First-principles data

r2SCAN meta-GGA predicts that HfTaCSi (R3m, rhombohedral) (at 10 GPa) has an a-axis lattice constant of 3.149 Å, a lattice parameter c of 19.57 Å, a density of 11.84 g cm⁻³, a mean nearest-neighbor separation of 2.311 Å and an average distance from the Hf site to its 3 nearest neighbors of 2.219 Å.
In the lab, unstrained SnO2 (P42/mnm) shows a = 4.74 Å. In the lab, unstrained SnO2 (cassiterite, P42/mnm) shows a density of 6.99 g/cm³ (gem-quality mineral). GGA-PBEsol gives cassiterite (tin dioxide) (-1% biaxial strain in the (001) plane) an a-axis lattice constant of 4.723 Å, a lattice parameter c of 3.237 Å, a density of 6.932 g cm⁻³, a mean nearest-neighbor separation of 2.047 Å, a shortest bond length from O to its first coordination sphere of 2.047 Å and a longest center-to-vertex distance in the O coordination polyhedron of 2.072 Å.
GGA-PBEsol predicts that half-Heusler HfNiSi (at 8 GPa) has an a-axis lattice constant of 5.638 Å, a density of 9.831 g cm⁻³, a mean nearest-neighbor separation of 2.441 Å, a shortest bond length from Hf to its first coordination sphere of 2.441 Å, a longest center-to-vertex distance in the Hf coordination polyhedron of 2.441 Å and a volumetric change of -4.250 %.
Measurements on NiAs (P63/mmc) find a = 3.6, c = 5 Å (NiAs type) and a density of 7.8 g/cm³ (niccolite). GGA-PBEsol gives nickeline (nickel arsenide) (P63/mmc, hexagonal) an a-axis lattice constant of 3.598 Å, a lattice parameter c of 4.947 Å, a density of 8.001 g cm⁻³ and a mean nearest-neighbor separation of 2.418 Å.
r2SCAN meta-GGA gives the Au(Cu) defect in AlCu (P63/mmc, hexagonal) (25% Au) an a-axis lattice constant of 2.827 Å, a lattice parameter c of 8.180 Å, a ⟨dNN⟩ (dopant site, 12-fold coordination) of 2.797 Å and a lattice volume change on a per-atom basis of 7.197 %.
Experiment gives FeS2 (Pa-3) a = 5.418 Å (pyrite) and a density of 5 g/cm³ (pyrite). GGA-PBEsol predicts that pyrite iron disulfide (Pa-3, cubic) has an a-axis lattice constant of 5.341 Å, a density of 5.231 g cm⁻³ and a mean nearest-neighbor separation of 2.198 Å.
GGA-PBEsol gives GaBP2 (R3m, rhombohedral) (+4.5% uniaxial strain along [11-20]) an a-axis lattice constant of 3.522 Å, a lattice parameter c of 17.48 Å, a density of 3.685 g cm⁻³, a mean nearest-neighbor separation of 2.064 Å, a shortest bond length from B to its first coordination sphere of 1.954 Å and a longest center-to-vertex distance in the B coordination polyhedron of 2.173 Å.
Measurements on unstrained Li3N (P6/mmm) find a density of 1.28 g/cm³. Measurements on unstrained Li3N (P63/mmc) find a = 3.562, c = 6.336 Å (293 K, powder X-ray diffraction). GGA-PBEsol predicts that beta-lithium nitride (-3% uniaxial strain along [1-100]) has an a-axis lattice constant of 3.454 Å, a lattice parameter c of 6.283 Å, a density of 1.747 g cm⁻³, a mean nearest-neighbor separation of 2.021 Å, a shortest bond length from N to its first coordination sphere of 1.983 Å and a longest center-to-vertex distance in the N coordination polyhedron of 2.328 Å.
Measurements on unstrained SiO2 (α-tridymite) find a density of 2.27 g/cm³ (298 K). Measurements on unstrained SiO2 (β-cristobalite, I-42d) find a = 5.07, c = 7.17 Å. GGA-PBEsol predicts that β-cristobalite silica (I-42d, tetragonal) (+2% biaxial strain in the (001) plane) has an a-axis lattice constant of 5.102 Å, a lattice parameter c of 7.306 Å, a density of 2.098 g cm⁻³, a mean nearest-neighbor separation of 1.620 Å, a shortest bond length from O to its first coordination sphere of 1.620 Å and a longest center-to-vertex distance in the O coordination polyhedron of 1.620 Å.
PBE+D3(BJ) predicts that Zn2PCl (P3m1, trigonal) has an a-axis lattice constant of 3.954 Å, a lattice parameter c of 6.542 Å, a density of 3.696 g cm⁻³, a mean nearest-neighbor separation of 2.337 Å and a mean interatomic distance between chlorine and its 3 nearest neighbouring atoms of 2.554 Å.
GGA-PBEsol predicts that GeSi7 (R3, rhombohedral) has an a-axis lattice constant of 9.410 Å and a lattice parameter c of 5.751 Å.
As measured, CsCdCl3 (Pm-3m) has a = 5.2 Å (diffraction). As measured, CsCdCl3 (P63/mmc) has a density of 3.96 g/cm³ (single crystal, measured density). r2SCAN meta-GGA predicts that cubic CsCdCl3 (Pm-3m) has an a-axis lattice constant of 5.260 Å, a density of 4.014 g cm⁻³, a mean nearest-neighbor separation of 2.848 Å, a shortest bond length from Cl to its first coordination sphere of 2.630 Å and a longest center-to-vertex distance in the Cl coordination polyhedron of 2.630 Å.